{"compound": "rock-salt NaF", "space_group": "Fm-3m", "expt.": "band gap 11.5 eV", "method": "HSE06@PBE", "computed VBM–CBM gap [eV]": 8.5}
{"compound": "orthorhombic LaO(O3)", "space_group": "Pcca", "method": "r2SCAN+rVV10", "computed VBM–CBM gap [eV]": 1.4}
{"compound": "tetragonal Fr2HfCl6", "space_group": "I4/mmm", "method": "HSEsol", "computed VBM–CBM gap [eV]": 5.6}
{"compound": "rhombohedral SbAlSe2Te", "space_group": "R3m", "method": "DFT-LDA", "computed VBM–CBM gap [eV]": 0.3}
{"compound": "GaAl2P2As", "space_group": "I-4m2", "method": "HSE06@PBE", "computed VBM–CBM gap [eV]": 2.2}
{"compound": "hexagonal Ag2O", "expt.": "Ag2O (Pn-3m): band gap 1.2 eV", "method": "DFT (PBEsol)", "computed VBM–CBM gap [eV]": 0.0}
{"compound": "orthorhombic Br3Cl", "space_group": "Pmmn", "method": "hybrid DFT (HSE06)", "computed VBM–CBM gap [eV]": 2.6}
{"compound": "cubic Rb2GeF6", "space_group": "Fm-3m", "system": "constrained to the Rb2PdF6 lattice", "method": "DFT (r2SCAN)", "computed VBM–CBM gap [eV]": 7.2}